Calculations on Ni3Pd2Pt3 (space group Pmmm) with r2SCAN meta-GGA yield an abs(m_spin) on Ni (SOC) of 0.97 μB, an abs(m_spin) on Pd (SOC) of 0.32 μB and a net spin moment with SOC of 4.26 μB per formula unit.
Calculations on CoW3(PO4)6 (space group R3) with r²SCAN+U yield a Co 3d PDOS per atom integrated over occupied states of 7.1, a barycentre of the filled part of the Co 3d band referenced to the valence band edge Ev of -2.12 eV, a W 5d PDOS per atom integrated over occupied states of 3.2, a barycentre of the filled part of the W 5d band referenced to the valence band edge Ev of -6.29 eV, a P 3p PDOS per atom integrated over occupied states of 1.0 and a barycentre of the filled part of the P 3p band referenced to the valence band edge Ev of -6.87 eV.
Calculations on Sc2Mn3Co (space group Cmcm, orthorhombic) with r2SCAN meta-GGA (remark: metallic, and in good metals electrons carry most of the heat) yield a B/G of 1.45, a longitudinal wave velocity of 5.43 km/s, a transverse wave speed cT of 3.26 km/s, a mean sound speed of 3.60 km/s, a T_Debye of 429 K and a minimum lattice thermal conductivity κ_min of 1.1 W/m·K.
Calculations on migration of the K interstitial in ordered zinc blende In0.5Ga0.5As (1+ charge state) with HSE06 hybrid DFT yield a migration energy barrier for 3D percolation of 1.03 eV.
Calculations on C7H12N2O2 (space group P-1, triclinic) with r²SCAN+rVV10 yield a modulus of elasticity in shear of 8.6 GPa, an elastic modulus (E) of 22.0 GPa, a Poisson's ratio ν of 0.28, a mass density of 1.42 g cm⁻³, a K of 15.6 GPa and a universal anisotropy factor AU of 2.0.
With r2SCAN meta-GGA, we obtain for Ag2AlBS4 (space group I-4, tetragonal) (at 300 K) a phonon thermal conductivity of 1.2 W/m·K, a kL (no isotope scattering) of 1.2 W/m·K, a polycrystalline lattice thermal conductivity (100 nm grain size) of 1.1 W/m·K, a thermal diffusivity α (lattice only) of 0.65 mm²/s, an isochoric heat capacity per unit volume of 1.87 MJ/(m³ K) and a heat-capacity-weighted phonon–phonon linewidth in per cent of frequency of 3.7.
Calculations on electron transport in Rb7Au5O2 (space group Immm, orthorhombic) with r²SCAN + spin-orbit coupling (remark: The undoped crystal's own electrons and holes change the coefficient by 10 μV/K or more up to 10¹⁸ per cm³ at 900 K, and the second set's often at heavier doping and lower temperature too. Those values hang on the gap, and on giving electrons and holes the same relaxation time. r2SCAN usually makes a gap too narrow) yield a Seebeck coefficient (1e+18 cm⁻³ doping, 300 K) of -384 uV/K, a Seebeck coefficient (1e+19 cm⁻³ doping, 300 K) of -196 uV/K, a Seebeck coefficient (1e+20 cm⁻³ doping, 300 K) of -64 uV/K and a Seebeck coefficient (1e+21 cm⁻³ doping, 300 K) of -23 uV/K.
With r2SCAN meta-GGA, we obtain for TaRuRhGa (space group I-4m2) a plasma frequency ωp of 4.61 eV, a root mean square (RMS) electron velocity on the Fermi surface of 6.78 ×10⁵ m/s, a ρ·λ of 15.8 ×10⁻¹⁶ Ω m², a smallest principal plasma frequency of 1.59 eV, a largest principal plasma frequency of 7.66 eV and a ρ × λ (best axis) of 5.74 ×10⁻¹⁶ Ω m².
With r²SCAN+rVV10, we obtain for CsZnNpTe3 (space group Cmcm, orthorhombic) a Cs 5p PDOS per atom integrated over occupied states of 6.0, a barycentre of the filled part of the Cs 5p band referenced to the valence band edge Ev of -9.25 eV, a Zn 3d PDOS per atom integrated over occupied states of 10, a barycentre of the filled part of the Zn 3d band referenced to the valence band edge Ev of -7.69 eV, a Np 6d PDOS per atom integrated over occupied states of 2.1 and a Np 5f PDOS per atom integrated over occupied states of 4.2.
Calculations on SrMgSF2 (space group P4mm) with r2SCAN meta-GGA (remark: signs depend on the cell's orientation) yield a linear EO (Pockels) coefficient r13 of 1.43 pm/V, a linear EO (Pockels) coefficient r51 of 0.98 pm/V and a linear EO (Pockels) coefficient r33 of -0.63 pm/V.
With r2SCAN meta-GGA, we obtain for Zr3Zn3N (space group Fd-3m, cubic) an imaginary part of the interband dielectric function at 3 eV of 12 and an imaginary part of the interband dielectric function at 5 eV of 8.7.
Calculations on SnWO5 (space group C2) (+3% uniaxial strain along [010], other dimensions held) with evGW@r²SCAN yield a calculated band gap Eg of 4.67 eV.
With r2SCAN meta-GGA, we obtain for SrAg2In5 (space group Immm, orthorhombic) a magnetic moment per atom of 0.00 μ_B/atom.
Calculations on electron transport in LiSbS2 (space group C2/c, monoclinic) with r²SCAN + spin-orbit coupling (remark: The undoped crystal's own electrons and holes change the coefficient by 10 μV/K or more up to 10¹⁸ per cm³ at 600 K and up to 10¹⁹ at 900 K, and the second set's often at heavier doping and lower temperature too. Those values hang on the gap, and on giving electrons and holes the same relaxation time. r2SCAN usually makes a gap too narrow. HSE06 gives these bands a gap of 0.92 eV) yield a Seebeck coefficient (1e+18 cm⁻³ doping, 600 K) of -595 uV/K, a Seebeck coefficient (1e+19 cm⁻³ doping, 600 K) of -425 uV/K, a Seebeck coefficient (1e+20 cm⁻³ doping, 600 K) of -234 uV/K and a Seebeck coefficient (1e+21 cm⁻³ doping, 600 K) of -79 uV/K.
With r2SCAN meta-GGA, we obtain for the (301) surface of VRh8 (space group I4/mmm) a surface energy per unit area of 2.30 J/m^2.
With r2SCAN meta-GGA, we obtain for Co5Ni7 (space group Cmmm) a PDOS(EF) of cobalt 3d orbitals per eV per atom of Co of 0.76 and a PDOS(EF) of nickel 3d orbitals per eV per atom of Ni of 0.67.
Calculations on NbIr(100) grown on Bi2Al4O9(010) with r²SCAN+rVV10 yield a shortest film–substrate distance of 2.03 Å and an interface dipole potential step ΔV of 0.80 eV.
With DFT (PBEsol), we obtain for MgCd2HgSeTe3 (space group Cm, monoclinic) a V/N of 32.5 Å³/atom.
With HSEsol, we obtain for ordered CdSe0.5S0.5 (space group P3m1, trigonal) a V/N of 26.2 Å³/atom.
Calculations on Bi2Se3 (space group P-3m1) with r²SCAN+rVV10 yield an incompressibility of 33 GPa. In experiments on Bi2Se3 (rhombohedral tetradymite, R-3m), the bulk modulus is 53 GPa (300 K, high-pressure powder XRD).
Calculations on Zr6CuZn (space group Pm-3, cubic) with r2SCAN meta-GGA yield a PDOS(EF) of zirconium 4d orbitals per eV per atom of Zr of 1.22, a PDOS(EF) of copper 3d orbitals per eV per atom of Cu of 0.13 and a PDOS(EF) of zinc 3d orbitals per eV per atom of Zn of 0.022.
Calculations on Bi3O5 (space group P-1) with r²SCAN + spin-orbit coupling (remark: The undoped crystal's own electrons and holes change the coefficient by 10 μV/K or more up to 10¹⁸ per cm³ at 900 K, and the second set's often at heavier doping and lower temperature too. Those values hang on the gap, and on giving electrons and holes the same relaxation time. r2SCAN usually makes a gap too narrow. HSE06 gives these bands a gap of 2.10 eV) yield a 900 K conductivity-to-relaxation-time ratio (undoped) of 0.0019 ×10¹⁸ per Ω m s.
Calculations on an ultrathin sheet of SrThBr6 (space group Pmma, orthorhombic) (2 layers) with rev-vdW-DF2 yield a surface ionization energy of 6.78 eV.
Calculations on Na2Sc2NpSe6 (space group C2/m, monoclinic) with r²SCAN+rVV10 shifted to the HSE06 gap yield a calculated energy difference ΔE (absorption onset minus band gap) of 0.21 eV, an absorption threshold for vertical transitions at α = 10 μm⁻¹ of 2.94 eV, a direct absorption coefficient at 589 nm of 0.00 per μm and a limiting efficiency of a 0.5-micrometre-thick solar cell based on the direct absorption spectrum of 11.2 %.
Calculations on Pd2AuAs (space group Cmcm) with HSE06 hybrid DFT yield a calculated SOC-corrected band gap of 0.00 eV.
Calculations on Mg2MnSbO6 (space group P1) with r²SCAN+U yield an rms vibrational amplitude of Mg in the a direction at 298 K of 0.069 Å, an rms vibrational amplitude of Mg in the b direction at 298 K of 0.068 Å, an rms vibrational amplitude of magnesium in the c direction at 298 K of 0.071 Å, an rms vibrational amplitude of Mn in the a direction at 298 K of 0.056 Å, an rms vibrational amplitude of Mn in the b direction at 298 K of 0.058 Å and an rms vibrational amplitude of manganese in the c direction at 298 K of 0.056 Å.
With r²SCAN+rVV10, we obtain for WS2 on SbI3 a binding energy per unit area of 12.74 meV/Å², an interlayer distance d of 3.581 Å and a potential step due to the interface dipole of 0.05 eV.
Calculations on a neutral Sc vacancy in Sc7Te (space group Cmcm) (site 8f at 0 0.48 0.11, Sc-rich) with r2SCAN meta-GGA (remark: ends as Te on Sc's site beside a vacancy of Te) yield an unrelaxed E_form of 2.00 eV and a total moment difference (final − initial) of 3.6 μB.
Calculations on holes in tungstia (WO3) (space group Cmcm, orthorhombic) with HSE06 + spin-orbit coupling yield a Seebeck coefficient (1e+18 cm⁻³ doping, 600 K) of 783 uV/K, a Seebeck coefficient (1e+19 cm⁻³ doping, 600 K) of 585 uV/K, a Seebeck coefficient (1e+20 cm⁻³ doping, 600 K) of 386 uV/K and a Seebeck coefficient (1e+21 cm⁻³ doping, 600 K) of 189 uV/K.
Calculations on YScHfSe5 (space group P1, triclinic) with r²SCAN+rVV10 yield a formation enthalpy of -1.86 eV atom⁻¹.
With r²SCAN+rVV10, we obtain for Ag2HgSnTe2Se2 (space group C2, monoclinic) a mass density of 6.53 g cm⁻³, a ΔE vs. competing phases of 39 meV per atom and an energy of cohesion of 2.82 eV atom⁻¹.
With r2SCAN meta-GGA, we obtain for CaPdO(AsO4) (space group P-1, triclinic) an O 2p PDOS per atom integrated over occupied states of 5.0 and a barycentre of the filled part of the O 2p band referenced to the valence band edge Ev of -3.84 eV.